DFT results

- Rh2NiGa (P4/mmm): r2SCAN energy above the convex hull 23 meV per atom, cohesion energy 4.98 eV/atom, N(E_F) 0.49 per eV per atom, unrenormalised electronic heat capacity coefficient 4.64 mJ/(mol K²), ρ 10.7 g cm⁻³
- cubic potassium metatantalate (KTaO3): PBEsol lowest optical phonon frequency at Γ (imaginary shown as negative) 86.99 cm^-1, mean linear expansion coefficient α at 300 K 6.350 10⁻⁶/K, thermodynamic Grüneisen parameter γ_th at 300 K 1.478, C_p at 300 K 101.80 J/(mol K), 298.15 K entropy 109.65 J/(mol K); vs experiment: linear thermal expansion coefficient = 6.8 10⁻⁶/K (single crystal), Grüneisen parameter = 1.4 (cubic perovskite, 298 K), heat capacity = 100 J/(mol K) (powder, 303.15 K, differential scanning calorimetry)